DFT results

PBEsol run on Ag2LiSbS4 (I-42m) finished: bulk modulus = 45 GPa
r2SCAN run on Cr3Si (No. 223) finished: c33 = 386 GPa, c44 = 150 GPa, c66 = 150 GPa [experimental value: C44 = 128.7 GPa (single crystal, ultrasonic wave speeds)]
r2SCAN+rVV10 run on C17H13ClFNO3 (No. 2) finished: abs(C_Q) for Cl = 71.5 MHz, highest-frequency Cl NQR line = 35.9 MHz, V_zz(F) = 28.1 ×10²¹ V/m², η of the EFG at F = 0.15
the study of adsorption in HSE06+D4 (starting from r2SCAN+rVV10's structures) run on AgIn2AsS2 (No. 119), (100) surface, slab: large finished: HSE06-D4 adsorption energy of CO = -0.46 eV
r2SCAN run on ScZnSn (No. 194) finished: volume-normalized absorption cross section of a small nanosphere in water (400–700 nm) = 14 μm²/μm³, volume-normalized absorption cross section of a small nanosphere in water (700–1350 nm) = 4.6 μm²/μm³
r2SCAN with HSE06 band edges run on Ca3SiO (No. 74), nitrogen on the silicon site, at the allowed chemical potentials that minimize its formation energy finished: defect formation energy at the valence band maximum (q = +1) = 2.09 eV, defect formation energy at the valence band maximum (q = 0) = 2.55 eV, defect formation energy at the valence band maximum (q = -1) = 3.48 eV
r2SCAN run on ScFeSi (No. 189) finished: total magnetic moment per atom = 0.0 μB/atom
PBEsol+DMFT run on SrIrNiP2 (No. 119), lattice parameters set to CaIrNiP2 values finished: theoretical band gap = 0.0 eV
r2SCAN run on PdPt7Ge2 (No. 8) (remark: without LO-TO splitting) finished: highest-frequency Γ mode without LO–TO splitting = 258 cm⁻¹
HSE06+SOC run on Al2CO (No. 166) finished: Seebeck coefficient at zero doping and T = 900 K = -494 μV K⁻¹
PBEsol run on In2SnSe (I-42d) finished: lowest Γ-point phonon frequency excluding acoustic modes (imaginary reported as negative) = 34.78 cm⁻¹, average lattice thermal conductivity at 300 K = 3.367 W/m-K, 300 K lattice thermal conductivity (LTC) transverse to the c axis = 3.470 W/m-K, c-axis component of the lattice thermal conductivity tensor at 300 K = 3.162 W/m-K, directionally averaged lattice thermal conductivity at 300 K without isotope scattering = 3.387 W/m-K
r2SCAN+rVV10 run on RbEuAsS3 (No. 14) finished: Eu magnetic moment = 6.82 Bohr magnetons
r2SCAN+rVV10 run on ottemannite Sn2S3, (100) surface, top layer Sn (out of SnS), then S (out of SnS), S, Sn (out of SnS), S (out of SnS) and SnS finished: change in distance of the outermost Sn atoms from the slab midplane on relaxation = -0.01 angstrom
r2SCAN run on ordered Cd0.5Zn0.5O (No. 141), lattice parameters set to MgZnO2 values finished: mean nearest-neighbour distance = 2.000 angstrom, ⟨d_NN⟩ (Cd site, 6-fold coordination) = 2.180 angstrom
r2SCAN run on Ca5Ga5Sn (P-6m2) finished: spectral width of the hyperbolic regime = 0.00 eV, ⟨ε_2^inter⟩ (800–2500 nm) = 29
r2SCAN run on ordered Ba1.5Ca0.5Sn (No. 72), at T = 300 K finished: lattice thermal conductivity κ_L in the a direction = 0.81 W/m-K, b-direction phonon thermal conductivity k_ph = 0.93 W/m-K, lattice thermal conductivity κ_l in the c direction = 1.1 W/m-K
HSE06 run on vacancy-ordered double perovskite Cs2TeBr6 finished: theoretical band gap = 2.8 eV [experimental value: optical gap = 2.2 eV (optical)]
HISS run on B4As3P (No. 8) finished: theoretical band gap = 2.0 eV
r2SCAN run on Lu2MgS4 (No. 62), (121) surface finished: surface ionization potential = 6.2 eV
HSE06+SOC run on cubic Pb2MgWO6, valence-band holes finished: S at carrier concentration 1e+18 cm⁻³ and T = 600 K = 596 μV K⁻¹, S at carrier concentration 1e+19 cm⁻³ and T = 600 K = 399 μV K⁻¹, S at carrier concentration 1e+20 cm⁻³ and T = 600 K = 209 μV K⁻¹, S at carrier concentration 1e+21 cm⁻³ and T = 600 K = 64 μV K⁻¹
strained cells' stresses (r2SCAN+rVV10) run on TlSbP2S6 (P21) finished: longitudinal modulus M passed to AMSET = 36 GPa
r2SCAN+rVV10 run on Rb2PbSnSb2 (No. 156) finished: ΔE_f = -0.4 eV atom⁻¹
r2SCAN with HSE06 band edges run on Ca2SiS4 (No. 62), silicon antisite on the sulfur site, 8d site (0.17, 0.54, 0.27) (remark: further charges may be stable) finished: zero-phonon line for electron capture in charge state +1 = 2.43 eV, E_rel (e⁻ capture at q = +1) = 2.06 eV, ⟨ħω⟩ (e⁻ capture, initial q = +1) = 18 meV, lower bound to the Huang-Rhys S factor for electron capture at a centre in charge state +1 = 114.8, classical ΔE_b for nonradiative electron capture at charge +1 = 0.02 eV
mBEEF run on Na4SrAs2 (R-3m) finished: ΔE_f = -0.7 eV atom⁻¹